First-principles data

## HfPdSi in Pnma
PET-OMAD-S (machine-learned potential) results
lowest Γ-point phonon frequency excluding acoustic modes (imaginary reported as negative): 104.3 1/cm
average linear CTE at 300 K: 8.885 ppm/°C
macroscopic Grüneisen parameter at 300 K: 1.843
Cp at 300 K: 69.21 J/(mol K)
entropy S at T = 298.15 K: 91.05 J/(mol K)

## CuAu-ordered InGaSb2 in P-4m2
PBEsol results
lowest Γ-point phonon frequency excluding acoustic modes (imaginary reported as negative): 42.12 1/cm
average linear CTE at 300 K: 5.898 ppm/°C
macroscopic Grüneisen parameter at 300 K: 0.652
Cp at 300 K: 96.40 J/(mol K)
entropy S at T = 298.15 K: 167.48 J/(mol K)

## Ga2AlN3 in P3m1
PET-OMAD-S (machine-learned potential) results
lowest Γ-point phonon frequency excluding acoustic modes (imaginary reported as negative): 118.6 1/cm
average linear CTE at 300 K: 3.681 ppm/°C
linear thermal expansion coefficient perpendicular to the c axis at 300 K: 3.735 ppm/°C
CTE ∥ c at 300 K: 3.574 ppm/°C
macroscopic Grüneisen parameter at 300 K: 0.799
Cp at 300 K: 102.90 J/(mol K)

## epsilon-FeSi in P213, at 8 GPa
PBEsol results
lowest Γ-point phonon frequency excluding acoustic modes (imaginary reported as negative): 220.2 1/cm
average linear CTE at 300 K: 5.959 ppm/°C
macroscopic Grüneisen parameter at 300 K: 1.539
Cp at 300 K: 40.68 J/(mol K)
entropy S at T = 298.15 K: 34.82 J/(mol K)
experimental value: FeSi (P213) at ambient pressure: linear thermal expansion coefficient 13 10⁻⁶/K (298 K), heat capacity 11.4 cal/(mol K) (298 K); FeSi (ε, P213) at ambient pressure: standard entropy 11 cal/(mol K) (298 K)

## greenockite (cadmium sulphide) (CdS), at p = 3 GPa
PBEsol results
lowest Γ-point phonon frequency excluding acoustic modes (imaginary reported as negative): 32.99 1/cm
macroscopic Grüneisen parameter at 300 K: -0.008
Cp at 300 K: 45.82 J/(mol K)
entropy S at T = 298.15 K: 72.40 J/(mol K)
experimental value: CdS (P63mc) at ambient pressure: Grüneisen parameter 0.61 (298 K), heat capacity 47.6 J/(mol K) (300 K); CdS (greenockite, P63mc) at ambient pressure: standard entropy 72.2 J/(mol K) (298.15 K)

## hexagonal nickel(II) selenide (NiSe)
PBEsol results
lowest Γ-point phonon frequency excluding acoustic modes (imaginary reported as negative): 101.7 1/cm
average linear CTE at 300 K: 14.16 ppm/°C
macroscopic Grüneisen parameter at 300 K: 2.139
Cp at 300 K: 49.96 J/(mol K)
entropy S at T = 298.15 K: 72.34 J/(mol K)
experimental value: NiSe (phase not stated): heat capacity 53.4 J/(mol K) (298 K), standard entropy 75.2 J/(mol K) (298 K)

## InBP2 in P3m1
PET-OMAD-S (machine-learned potential) results
lowest Γ-point phonon frequency excluding acoustic modes (imaginary reported as negative): 94.91 1/cm
average linear CTE at 300 K: 4.677 ppm/°C
linear thermal expansion coefficient perpendicular to the c axis at 300 K: 4.725 ppm/°C
CTE ∥ c at 300 K: 4.583 ppm/°C
macroscopic Grüneisen parameter at 300 K: 0.624
Cp at 300 K: 81.04 J/(mol K)

## wurtzite zinc(II) oxide (ZnO) in P63mc
PET-OMAD-S (machine-learned potential) results
lowest Γ-point phonon frequency excluding acoustic modes (imaginary reported as negative): 86.12 1/cm
average linear CTE at 300 K: 4.116 ppm/°C
macroscopic Grüneisen parameter at 300 K: 0.618
Cp at 300 K: 40.56 J/(mol K)
entropy S at T = 298.15 K: 45.86 J/(mol K)
experimental value: linear thermal expansion coefficient 4 10⁻⁶/K (zincite), Grüneisen parameter 0.81, heat capacity 40.2 J/(mol K) (wurtzite, 298 K), standard entropy 44 J/(mol K) (hexagonal)

## LiGaSe2 in I-42d
PBEsol results
lowest Γ-point phonon frequency excluding acoustic modes (imaginary reported as negative): 66.56 1/cm
mean electronic dielectric constant ε∞: 5.986
average linear CTE at 300 K: 9.815 ppm/°C
macroscopic Grüneisen parameter at 300 K: 0.694
Cp at 300 K: 91.68 J/(mol K)
entropy S at T = 298.15 K: 132.00 J/(mol K)
experimental value: LiGaSe2 (Pna21): heat capacity 96.2 J/(mol K) (295 K, calorimetry)

## CdZnS2 in P-4m2
PET-OMAD-S (machine-learned potential) results
lowest Γ-point phonon frequency excluding acoustic modes (imaginary reported as negative): 69.82 1/cm
average linear CTE at 300 K: 5.009 ppm/°C
macroscopic Grüneisen parameter at 300 K: 0.581
Cp at 300 K: 91.72 J/(mol K)
entropy S at T = 298.15 K: 131.56 J/(mol K)

## LuPd3 in Pm-3m
PBEsol results
lowest Γ-point phonon frequency excluding acoustic modes (imaginary reported as negative): 116.5 1/cm
average linear CTE at 300 K: 11.36 ppm/°C
macroscopic Grüneisen parameter at 300 K: 2.144
Cp at 300 K: 100.12 J/(mol K)
entropy S at T = 298.15 K: 155.08 J/(mol K)

## NiAsS in P213
PBEsol results
lowest Γ-point phonon frequency excluding acoustic modes (imaginary reported as negative): 120.3 1/cm
average linear CTE at 300 K: 9.145 ppm/°C
macroscopic Grüneisen parameter at 300 K: 1.379
Cp at 300 K: 69.48 J/(mol K)
entropy S at T = 298.15 K: 80.01 J/(mol K)

## beryllium (Be) in P63/mmc
PET-OMAD-S (machine-learned potential) results
lowest Γ-point phonon frequency excluding acoustic modes (imaginary reported as negative): 466.2 1/cm
average linear CTE at 300 K: 12.83 ppm/°C
linear thermal expansion coefficient perpendicular to the c axis at 300 K: 13.91 ppm/°C
CTE ∥ c at 300 K: 10.67 ppm/°C
macroscopic Grüneisen parameter at 300 K: 1.380
Cp at 300 K: 15.93 J/(mol K)
experimental value: linear thermal expansion coefficient 11.6 10⁻⁶/K (α, hexagonal), linear thermal expansion coefficient 12 10⁻⁶/K (α, hcp, in the basal plane, 293 K), linear thermal expansion coefficient 11 10⁻⁶/K (along c, 291 to 593 K, X-ray diffraction), Grüneisen parameter 1.17, heat capacity 16.44 J/(mol K) (α, 298 K)

## BeCdZnTe3 in P3m1
PBEsol results
lowest Γ-point phonon frequency excluding acoustic modes (imaginary reported as negative): 30.85 1/cm
average linear CTE at 300 K: 6.405 ppm/°C
linear thermal expansion coefficient perpendicular to the c axis at 300 K: 7.123 ppm/°C
CTE ∥ c at 300 K: 4.968 ppm/°C
macroscopic Grüneisen parameter at 300 K: 0.670
Cp at 300 K: 140.46 J/(mol K)

## magnesium sulphide (MgS) in P63mc
PBEsol results
lowest Γ-point phonon frequency excluding acoustic modes (imaginary reported as negative): 59.65 1/cm
average linear CTE at 300 K: 4.185 ppm/°C
macroscopic Grüneisen parameter at 300 K: 0.454
Cp at 300 K: 43.92 J/(mol K)
entropy S at T = 298.15 K: 51.98 J/(mol K)
experimental value: MgS (Fm-3m): heat capacity 45.6 J/(mol K) (298.15 K, evaluated compilation), standard entropy 12.03 cal/(mol K) (298 K); MgS (cubic, Fm-3m): linear thermal expansion coefficient 14.6 10⁻⁶/K

## NbRu2Ti in Fm-3m
PBEsol results
lowest Γ-point phonon frequency excluding acoustic modes (imaginary reported as negative): 179.0 1/cm
average linear CTE at 300 K: 7.590 ppm/°C
macroscopic Grüneisen parameter at 300 K: 2.075
Cp at 300 K: 97.56 J/(mol K)
entropy S at T = 298.15 K: 129.12 J/(mol K)